formula & space group & system & theory & remark & result & expt. \\
\hline
FeNi3 & R-3m & - & r²SCAN & - & principal component of the electric field gradient at the iron site 2.06 ×10²¹ V/m²; electric field gradient asymmetry η at the iron nucleus 0.00 & - \\
Fr$_{2}$Sr$_{2}$BiSb & P4mm & - & r2SCAN+rVV10 & - & energy above the convex hull 1 meV per atom; mass density 5.38 g/cm³; energy of formation including the spin-orbit interaction -0.923 eV atom⁻¹ & - \\
Mg$_{3}$Al$_{2}$Si$_{3}$O$_{12}$ & Ia$\bar{3}$d & antisite Al on the Si sublattice (AlSi) & DD-RSH-CAM & further charges may be stable & (-/0) acceptor level above the valence band 2.50 eV; (-/0) acceptor level below the conduction band 6.74 eV & - \\
LiH & R3m & - & r²SCAN & - & lowest optical-branch frequency at the BZ center (negative for an imaginary mode) 206.7 cm^-1; average ε$_{∞}$ 3.735; directionally averaged long-wavelength refractive index 1.933; linear birefringence (e-ray index minus o-ray index) 0.021 & LiH (Fm-3m): refractive index 1.9847 (at 589.2 nm, 298 K, prism refraction); LiH (NaCl type, Fm-3m): electronic permittivity 3.6 (infrared reflectivity oscillator fit) \\
HfSe & I41md & - & r²SCAN & - & DOS at the Fermi level 0.012 per eV per atom & - \\
Mg$_{3}$Zr$_{5}$ & Pmm2 & - & r²SCAN & - & average Bader charge of Mg 1.00 e; average Bader charge of Zr -0.58 e & - \\
In$_{4}$NAs$_{3}$ & P3m1 & at 6 GPa & r²SCAN & - & a 4.010 Å; unit cell dimension c 13.31 Å; mass density 6.253 g/cm³; nearest-neighbor distance averaged over all atoms 2.407 Å; min. In–1NN distance 2.137 Å; longest In–neighbour distance in the first coordination sphere 2.579 Å & - \\
PTeO$_{5}$ & Pnma & - & r²SCAN & - & DOS at the Fermi level (SOC included) 0.09 per eV per atom & - \\
BaNd$_{2}$PdO$_{5}$ & P4/mbm & - & r²SCAN & - & electron effective mass m$_{n}$* (density of states) 9.0 mₑ; 300 K effective density of conduction-band states N$_{C}$ 6.7e+20 cm^-3; gap to the next-higher conduction band 0.00 eV; effective mass of holes 3.9 mₑ; DOS effective mass m*$_{DOS}$ (holes) 10 mₑ; effective density of states in the valence band at 300 K 8.3e+20 cm^-3 & - \\
lead(111)/TiSi-ended Mn5Si3-type pentatitanium trisilicide (0001) & - & - & r2SCAN+rVV10 & - & interfacial work of separation 1.37 J/m²; work of adhesion (capped at twice the metal surface energy) 0.93 J/m²; θ$_{c}$ 0 degrees; metal–substrate distance 2.37 Å & - \\
Fe$_{2}$Al$_{3}$ & I4/mmm & (001) face & r²SCAN & - & workfunction 3.28 eV & - \\
Y2CoGa8 & P4/mmm & - & r²SCAN & - & color coordinate L* 84; CIELAB a* 0.00; CIELAB b* (+ yellow, − blue) 2; colour coordinate C* (CIELAB) 2 & - \\
La$_{2}$NiAuZn & P2$_{1}$/m & - & r²SCAN & - & DOS at the Fermi level 0.87 per eV per atom & - \\
Ni$_{3}$Pt & Pmmn & - & r²SCAN & - & bulk elastic modulus 215 GPa & - \\
La$_{2}$RhCu$_{2}$ & C2/m & - & r²SCAN & - & 3d-projected electron count per Cu site in the occupied bands 9.7; mean energy of the filled copper 3d states measured from the Fermi level -3.04 eV & - \\
Sc$_{3}$In$_{3}$AlN$_{7}$ & R3m & - & r²SCAN & - & lowest optical-branch frequency at the BZ center (negative for an imaginary mode) 68.54 cm^-1; average ε$_{∞}$ 8.220; directionally averaged long-wavelength refractive index 2.867 & - \\